| compound | symmetry | case | theory | remark | result | experiment |
|---|---|---|---|---|---|---|
| Na3Bi2NpS6 | C2/m | - | r2SCAN shifted to the HSE06 gap | - | calculated blueshift of the absorption onset from the bandgap 0.43 eV; absorption threshold for vertical transitions at α = 10 μm⁻¹ 3.81 eV; direct absorption coefficient at 589 nm 0.00 per μm; η_max of an ideal 0.5 μm thick solar cell (direct transitions only) 9.2 % | - |
| trigonal NaCsPH | P3m1, trigonal | under 2 GPa pressure | PBEsol | - | softest optical mode frequency at q = 0 (negative if unstable) 109.9 cm^-1; average high-frequency dielectric constant 5.102; polarization-averaged long-wavelength refractive index 2.259 | - |
| low-pressure Mg₃BN₃ | - | ε_biax = +1.5% in the (0001) plane, all other strains zero | rev-vdW-DF2 | - | elastic strain energy 4.082 meV per atom; average in-plane stress (tensile positive) 3.256 GPa | - |
| monoclinic TiPN₃ | C2/c, monoclinic | - | r2SCAN | - | energy above the hull (EAH) 76 meV per atom; energy of cohesion 5.51 eV atom⁻¹; crystal density 4.08 g/cm3 | - |
| trigonal Am₂O₂Se | P-3m1, trigonal | - | r2SCAN | - | atomic volume 19 Å3/atom | - |
| C14H16AuS6 | P-1 | - | r2SCAN+rVV10 | - | ⟨V_Bader⟩(Au) 20.6 Å3; ⟨V_Bader⟩(C) 9.4 Å3; ⟨V_Bader⟩(H) 6.6 Å3; ⟨V_Bader⟩(S) 25.8 Å3 | - |
| orthorhombic AuTh(110) surface | Cmcm, orthorhombic | Th termination above Au | r2SCAN | - | work function 2.9 eV | - |
| AgCd2InS4 | I-42m | Y on Cd's site, in the growth that favours it most | r2SCAN+rVV10 with HSE06 band edges | - | formation energy (EF = Eg/2) 1.03 eV | - |
| Al₀.₁₈₇₅Ga₀.₈₁₂₅N/GaN heterojunction, strained to Al₀.₁₈₇₅Ga₀.₈₁₂₅N (0001) | - | - | HSE06 + SOC | this method failed a lab check: barrier for holes | valence band offset Ev(first layer) − Ev(second layer) -0.150 eV | - |
| orthorhombic Al₃Pt₅La₂ | Ibam, orthorhombic | - | r2SCAN | - | L* 76; a* 5; yellowness (b*) 6; C* 8 | - |
| orthorhombic CaSr₂AsN | Imma, orthorhombic | - | r2SCAN + SOC | The undoped crystal's own electrons and holes change the coefficient by 10 μV/K or more up to 10¹⁸ per cm³ at 900 K, and the second set's often at heavier doping and lower temperature too. Those values hang on the gap, and on giving electrons and holes the same relaxation time. r2SCAN usually makes a gap too narrow. HSE06 gives these bands a gap of 1.09 eV | intrinsic σ/τ at 600 K 0.0023 ×10¹⁸ per Ω m s; intrinsic σ/τ at 900 K 0.048 ×10¹⁸ per Ω m s | - |
| MgCuP | Pnma | Pm on Cu's site, in the growth that favours it most | r2SCAN with HSE06 band edges | further charges may be stable | charge-state +2 formation energy (EF at the VB maximum) 4.55 eV; charge-state +1 formation energy (EF at the VB maximum) 4.85 eV; charge-state 0 formation energy (EF at the VB maximum) 5.34 eV | - |
| triclinic C₁₃H₁₅NO₅S | P-1, triclinic | - | r2SCAN+rVV10 | - | hole mass 2° off [10−1] 2.4 m_e; hole mass 18° off the (010) normal 18 m_e; hole mass 15° off [111] 28 m_e | - |
| ScNi | Pm-3m | - | HSE06+D3 | - | atomic volume 15 Å3/atom | volume = 15.94 Å³/atom (diffraction) |
| D019 Ir₃W | - | - | r2SCAN | - | bandgap calculated with spin–orbit coupling (SOC) 0.00 eV | - |
| orthorhombic CdSr₂Sb₂ | Cmc2₁, orthorhombic | -0.5% strain applied along the [001] axis | PET-MAD-S 1.6 (machine-learned potential) | without LO-TO splitting | highest phonon wavenumber at q = 0 (without LO–TO splitting) 161 cm^-1 | - |
| monoclinic C₄H₇O₃N | Pc, monoclinic | - | r2SCAN+rVV10 shifted to the HSE06 gap | - | refractive index n at 21° from [100] (λ = 589 nm) 1.51; refractive index for 589 nm light polarised parallel to the b-axis 1.54; refractive index at 589 nm at 22° to the c axis 1.65 | - |
| rhombohedral Zn₂RuMgY₄ | R-3m, rhombohedral | - | r2SCAN | - | volume-normalised absorption cross-section of a small spherical particle in water over 400–700 nm 17 μm²/μm³; volume-normalised absorption cross-section of a small spherical particle in water over 700–1350 nm 7.6 μm²/μm³ | - |
| Zn₀.₁₈₇₅Cd₀.₃₇₅Mg₀.₄₃₇₅S/Zn₀.₁₂₅Cd₀.₁₂₅Mg₀.₇₅S heterojunction, strained to ZnSe (001) | - | - | HSE06 + SOC | - | conduction band offset Ec(second layer) − Ec(first layer) 0.425 eV; valence band offset Ev(first layer) − Ev(second layer) 0.272 eV; calculated bandgap of the first layer 3.180 eV; calculated bandgap of the second layer 3.876 eV | - |
| CrMnP2 | Pmn21 | - | r2SCAN | - | second-order elastic constant C11 142 GPa; second-order elastic constant C12 7.5 GPa; second-order elastic constant C13 36.6 GPa; second-order elastic constant C22 170 GPa; second-order elastic constant C23 35.6 GPa; second-order elastic constant C33 188 GPa | - |
| monoclinic In₅Co₂Zr₂Hf₂ | P2/m, monoclinic | - | r2SCAN | - | shear modulus μ 62 GPa; elastic modulus 155 GPa | - |
| AgCuVO4 | I-4 | at 300 K | r2SCAN | - | frequency ω at which the normalized cumulative κL reaches 50% 53 cm^-1; frequency ω at which the normalized cumulative κL reaches 90% 228 cm^-1 | - |
| monoclinic UInCsTe₃ | P2₁/m, monoclinic | - | r2SCAN+rVV10 | - | formation energy from the elements -1.0 eV atom⁻¹ | - |
| cubic Pa₃AcRb₄O₁₂ | Im-3m, cubic | - | r2SCAN | - | calculated VBM–CBM gap 0.0 eV | - |